YPd2Al (P63/mmc) / r2SCAN / absorptive part of the interband relative permittivity at 0.5 eV: 102 / absorptive part of the interband relative permittivity at 0.75 eV: 38 / absorptive part of the interband relative permittivity at 1 eV: 20 / absorptive part of the interband relative permittivity at 1.25 eV: 13 / absorptive part of the interband relative permittivity at 1.5 eV: 12 / absorptive part of the interband relative permittivity at 2 eV: 7.3
YIn8 (I4/mmm) / r2SCAN / Drude plasma frequency: 5.54 eV / Fermi velocity v_F (rms): 8.14 ×10⁵ m/s / ρ_0λ product: 14.3 ×10⁻¹⁶ Ω m² / lowest free-carrier plasma energy: 5.18 eV / largest intraband plasma frequency: 5.72 eV / resistivity–mean free path product along the best axis: 13.6 ×10⁻¹⁶ Ω m²
Sb2S3 (P21/c), temperature: 300 / HSE06+D3 / largest eigenvalue of the κ_l tensor at 300 K (HSE06 + BTE): 3.26 W m⁻¹ K⁻¹ / average isotopically pure lattice thermal conductivity at 300 K (BTE, HSE06): 2.27 W m⁻¹ K⁻¹ / 4-phonon scattering normalised by total scattering for heat-transporting modes at 300 K (phonon Boltzmann equation, HSE06 hybrid DFT): 8.4 % / κ-weighted median phonon MFP (HSE06, BTE, 300 K): 25.0 nm / aa component of the lattice thermal conductivity tensor at 300 K (phonon Boltzmann equation, DFT-HSE06): 2.45 W m⁻¹ K⁻¹ / phononic thermal conductivity κ_ph parallel to the crystallographic b axis at 300 K from the BTE at the HSE06 level: 1.05 W m⁻¹ K⁻¹ [measured: Sb2S3 (Pnma): thermal conductivity = 1.3 W/(m K) (300 K)]
AcScTeO6 (P312), uniaxial [0001] strain of +2% / HSE06 / average volume per atom: 14.8 Å3/atom
InGa4N3Sb2 (R3m) / PBEsol / formation energy from the elements: -0.04 eV atom⁻¹
amorphous Al2O3 with a HfPb overlayer / r2SCAN (remark: a learned potential made the glass) / vacuum work function of the separated metal slab: 4.023 eV / work of separation with slabs frozen at the interface geometry: 0.666 J/m²
GdI3O9 (P21/c) / HSE06 / average volume per atom: 16.0 Å3/atom [measured: volume = 15.49 Å³/atom (diffraction)]
Ti4CrCo10Ge5 (R-3m) / r²SCAN+SOC / anisotropy field: 0.12 T / hardness parameter κ: 0.33 / upper bound on (BH)_max: 45 kJ/m³ / magnetic polarization J (spin only): 0.58 T
Ge3AsO4F3 (R3) / HSE06 / theoretical band gap E_g: 5.14 eV
SrIrPdGa2 (P4/nmm) / r2SCAN / ρλ along the worst axis: 22.4 ×10⁻¹⁶ Ω m²
ordered PtSe0.5S0.5 (P-4m2) / r2SCAN / modulus of rigidity: 30 GPa / Young's modulus (Y): 83 GPa
NbV6Sn6 (P6/mmm) / r2SCAN / unsigned quadrupole coupling constant (QCC) of V: 7.82 MHz / max. NQR freq. (V): 1.60 MHz